Simulation summary

r²SCAN+rVV10 gives trigonal Na5AgTe3 in P3m1, No. 156 a volume of 29.7 Å³/atom.
DFT-LDA gives chalcopyrite LiGaTe2 in I-42d, No. 122 (at 1 GPa) a volume of 27.4 Å³/atom.
r2SCAN meta-GGA predicts that Mo2RuB2 in Pnnm has a volume of 11.0 Å³/atom.
r2SCAN meta-GGA predicts that orthorhombic Ba4AlGe3 in Pmm2, No. 25 has a volume of 34.3 Å³/atom.
r2SCAN meta-GGA predicts that hexagonal TaNbN2 in P-6m2, No. 187 (1 + 1 superlattice) has a volume of 10.8 Å³/atom.
HSE06 hybrid DFT predicts that orthorhombic Ta2O3F4 in Cmcm, No. 63 has a volume of 14.8 Å³/atom.
r²SCAN+rVV10 predicts that RbK2Se3 in Amm2 has a volume of 35.3 Å³/atom.
r²SCAN+D4 gives cubic Li3Au in Fm-3m, No. 225 a volume of 15.0 Å³/atom. As measured, it has a volume of 15.64 Å³/atom (diffraction).
GGA-PBE gives A15 V3Si (at 3 GPa) a volume of 12.8 Å³/atom. Measurements on V3Si (Pm-3n) at ambient pressure find a volume of 13.30 Å³/atom (diffraction).
PET-OMAD-S (machine-learned potential) predicts that cubic Sc3In has a volume of 22.1 Å³/atom. In the lab, Sc3In (P63/mmc) shows a volume of 23.13 Å³/atom (diffraction).
r2SCAN meta-GGA gives orthorhombic ZnRhF7 in Imma, No. 74 a volume of 14.5 Å³/atom.
r2SCAN meta-GGA predicts that cubic Cs2TlBF6 in Fm-3m, No. 225 has a volume of 16.8 Å³/atom.
optB88-vdW gives Li2AgAl in F-43m a volume of 15.9 Å³/atom. In experiments on it, the volume is 16.00 Å³/atom (diffraction).
r2SCAN meta-GGA gives tetragonal Li5CuS3 in P4/nmm, No. 129 a volume of 15.0 Å³/atom.
DFT-LDA gives tetragonal B2NAs in P-4m2, No. 115 a volume of 9.3 Å³/atom.
r2SCAN meta-GGA predicts that orthorhombic Cs2KInP2 in Ibam, No. 72 has a volume of 34.8 Å³/atom.
PET-OMAD-S (machine-learned potential) gives OsP2 in Immm (remark: doubtful) a volume of 14.9 Å³/atom. Experiment gives OsP2 (Pnnm) a volume of 14.64 Å³/atom (diffraction).
r2SCAN meta-GGA predicts that trigonal Cs2IrF6 in P-3m1, No. 164 has a volume of 18.7 Å³/atom. Experiment gives it a volume of 18.78 Å³/atom (296 K, diffraction).
GGA-PBE gives In in I4/mmm a volume of 27.5 Å³/atom. Measurements on it find a volume of 26.02 Å³/atom (diffraction).
r2SCAN meta-GGA gives cubic ScPO4 in F-43m, No. 216 a volume of 21.7 Å³/atom. Experiment gives ScPO4 (I41/amd) a volume of 10.43 Å³/atom (diffraction).
GGA-PBE predicts that trigonal HfMoC in P3m1, No. 156 has a volume of 14.2 Å³/atom.
GGA-PBE gives rock-salt InSb in Fm-3m, No. 225 a volume of 28.8 Å³/atom. Experimentally, InSb (F-43m) has a volume of 33.98 Å³/atom (diffraction).
GGA-PBE predicts that rhombohedral Ni3S2 in R32, No. 155 has a volume of 13.5 Å³/atom. In experiments on Ni3S2 (R32), the volume is 13.60 Å³/atom (diffraction).
GGA-PBE predicts that rhombohedral Zr4Ni5Sn4 in R3m, No. 160 has a volume of 18.3 Å³/atom.